DFT results

Compound  Symmetry  System  Functional  Remark  Result  lab value
C<sub>17</sub>H<sub>16</sub>ClCuN<sub>3</sub>O<sub>2</sub>  P2<sub>1</sub>  -  r2SCAN+rVV10 shifted to the HSE06 gap  -  long-wavelength refractive index 1.74; optical permittivity ε<sub>opt</sub> 3.04; 589 nm refractive index 1.78; long-wavelength refractive-index anisotropy 0.259; refractive-index anisotropy at 589 nm 0.291; Abbe value 23  -
Sn<sub>3</sub>InIr<sub>2</sub>Sr<sub>2</sub>  Cm  -  r2SCAN  -  interband contribution to ε<sub>2</sub> at 0.5 eV 42; interband contribution to ε<sub>2</sub> at 0.75 eV 28; interband contribution to ε<sub>2</sub> at 1 eV 22; interband contribution to ε<sub>2</sub> at 1.25 eV 19; interband contribution to ε<sub>2</sub> at 1.5 eV 18; interband contribution to ε<sub>2</sub> at 2 eV 12  -
Au<sub>2</sub>CdF<sub>8</sub>  P4/mcc  -  r2SCAN  -  shear modulus 19.5 GPa; Young's modulus of elasticity 47.0 GPa; Poisson's ratio ν 0.20; mass density 6.40 g/cm³; inverse volume compressibility 24.4 GPa; A^U 0.45  -
PaPbLiS<sub>4</sub>  Imma  -  r2SCAN+rVV10  -  electron effective mass along b 3.2 m_e; electron effective mass m<sub>e</sub>* along the a direction 10 m_e  -
beryllium oxide (BeO)  F-43m  at 8 GPa  r2SCAN  -  length of lattice vector a 3.759 Å; mass density 3.129 g/cm³; avg. NN distance r<sub>NN</sub> 1.628 Å; min. Be–1NN distance 1.628 Å; maximum distance from Be to its first-shell neighbors 1.628 Å; relative change in volume ΔV/V<sub>0</sub> -3.338 %  BeO (bromellite, P63mc) at ambient pressure: density 3.02 g/cm³
CaUP<sub>2</sub>O<sub>8</sub>  Pnma  -  r2SCAN+U  -  average atomic basin volume of calcium from Bader analysis 11.4 Å3; average atomic basin volume of uranium from Bader analysis 16.1 Å3; average atomic basin volume of phosphorus from Bader analysis 2.7 Å3; average atomic basin volume of oxygen from Bader analysis 14.6 Å3  -
MoO2F2  Cmcm  holes  HSE06 with spin–orbit coupling  -  thermoelectric power at 900 K and a carrier density of 1e+18 cm⁻³ 755 μV K⁻¹; thermoelectric power at 900 K and a carrier density of 1e+19 cm⁻³ 557 μV K⁻¹; thermoelectric power at 900 K and a carrier density of 1e+20 cm⁻³ 358 μV K⁻¹; thermoelectric power at 900 K and a carrier density of 1e+21 cm⁻³ 162 μV K⁻¹  -
(Zr<sub>0.72</sub>Si<sub>0.28</sub>)O<sub>2</sub> glass  -  -  r2SCAN+rVV10  a learned potential made the glass  ρ 4.578 g/cm³; Young's modulus of elasticity 124.448 GPa; mean cationic coordination number ⟨CN⟩ 5.780; mean bond length ⟨d⟩ 2.041 Å; per-atom formation energy -3.437 eV per atom  -
ordered K<sub>0.5</sub>Na<sub>0.5</sub>NbO<sub>3</sub>  Pm  -  r2SCAN  -  per-atom electron population of the occupied K(3p) states 6.0; barycentre of the filled part of the K 3p band referenced to the valence band edge E<sub>v</sub> -11.26 eV; per-atom electron population of the occupied Nb(4d) states 2.6; barycentre of the filled part of the Nb 4d band referenced to the valence band edge E<sub>v</sub> -3.70 eV; per-atom electron population of the occupied O(2p) states 4.9; barycentre of the filled part of the O 2p band referenced to the valence band edge E<sub>v</sub> -2.31 eV  -
Nd<sub>4</sub>Na<sub>5</sub>Si<sub>4</sub>O<sub>16</sub>F  I-4  -  r2SCAN shifted to the HSE06 gap  -  long-wavelength refractive index 1.71; optical permittivity ε<sub>opt</sub> 2.92; 589 nm refractive index 1.73; long-wavelength refractive-index anisotropy 0.010; refractive-index anisotropy at 589 nm 0.010; Abbe value 57  -
tetragonal SnO<sub>2</sub>(101) covered by tetragonal W<sub>2</sub>B(101)  -  -  r2SCAN+rVV10  -  smallest cross-interface atomic separation 1.86 Å; interface dipole (ID) -1.39 eV  -
B3P2Sb  P3m1  +0.75% biaxial strain in the (0001) plane  r2SCAN  -  (0001) out-of-plane strain -0.165 %  -
Si<sub>19.6</sub>P<sub>7</sub>Al<sub>6.7</sub>O<sub>66.7</sub> glass  -  -  r2SCAN+rVV10  a learned potential made the glass  ρ 2.338 g/cm³; Young's modulus of elasticity 68.346 GPa; mean cationic coordination number ⟨CN⟩ 4.044; mean bond length ⟨d⟩ 1.628 Å; per-atom formation energy -2.860 eV per atom  -
Ni2CrTi3(PO4)6  R3  at 300 K  r2SCAN+U  -  frequency ω at which the normalized cumulative κ<sub>L</sub> of 100 nm grains reaches 50% 76 cm-1; frequency ω at which the normalized cumulative κ<sub>L</sub> of 100 nm grains reaches 90% 217 cm-1  -
Ba2Y2O5  C2/m  N on O's site, site 4i at 0.34 0 0.62, in the growth that favours it most  r2SCAN with HSE06 band edges  -  formation energy (E<sub>F</sub> = E<sub>g</sub>/2) 1.62 eV  -
pyrochlore-type Zr<sub>2</sub>Am<sub>2</sub>O<sub>7</sub>  -  -  r2SCAN  -  avg. Bader charge (Am) 2.11 e; avg. Bader charge (Zr) 2.68 e; avg. Bader charge (O) -1.37 e  -
In<sub>2</sub>ZnMg<sub>2</sub>Se<sub>6</sub>  P1  -  PBEsol  -  formation energy -0.77 eV per atom  -
Al<sub>6</sub>GaAg<sub>3</sub>  P-3m1  -  r2SCAN  -  D(E<sub>F</sub>) 0.31 per eV per atom  -
Ag2GeTe2S  Cmc21  -  r2SCAN+rVV10  -  valence-band separation E<sub>v1</sub> − E<sub>v2</sub> 0.16 eV  -
F_i at the NiSi<sub>0.5</sub>Ge<sub>0.5</sub>(010)/Si<sub>0.5</sub>Ge<sub>0.5</sub>(001) interface  -  1.62×10¹⁴ per cm²  r2SCAN  another sort of site lies lower; a nearly equal site gives another shift; the Fermi level reaches a band edge; a lone dopant may differ; an idealized interface; this method failed its lab check  n-type Schottky barrier Φ<sub>Bn</sub> 0.59 eV; hole Schottky barrier height 0.01 eV  -
SrBi2Ta2O9  I4/mmm  -  r2SCAN  -  V/N 13.4 Å^3/atom  volume 13.85 Å³/atom (diffraction)
Bi<sub>2</sub>GdO<sub>4</sub>Cl  P4/mmm  neutral V<sub>Cl</sub> defect, Cl-rich  r2SCAN  -  formation energy without structural relaxation 3.11 eV  -
Mn<sub>3</sub>LiS<sub>6</sub>  C2/m  -  r2SCAN  -  formation energy -0.92 eV per atom  -
barium zirconate (BaZrO<sub>3</sub>)  R-3  -  r2SCAN shifted to the HSE06 gap  -  long-wavelength refractive index 1.95; optical permittivity ε<sub>opt</sub> 3.80; 589 nm refractive index 1.98; long-wavelength refractive-index anisotropy 0.024; refractive-index anisotropy at 589 nm 0.025; Abbe value 40  BaZrO3 (Pm-3m): electronic permittivity 4